DFT results

compound & symmetry & system & functional & result & lab value \\
\hline
(010) AgPS surface & Pnma & top layer AgPS, then AgPS & r²SCAN & E_surf 0.41 J m-2 & - \\
NaCd & Fd-3m & - & phonons alone in r²SCAN, at 300 K & electron MFP at 300 K (r²SCAN, incl. SOC correction if any) 9.1 nm; phonon-limited electrical resistivity at 300 K (r2SCAN, including any spin-orbit correction) 14.81 μΩ cm & - \\
KAlSb4 & Pnma & - & r²SCAN+rVV10 & bulk modulus 26 GPa & - \\
Ti2AlC MAX phase & P63/mmc & - & revPBE+D3 & bulk modulus 155 GPa & bulk modulus = 139.6 GPa (300 K, resonant ultrasound spectroscopy) \\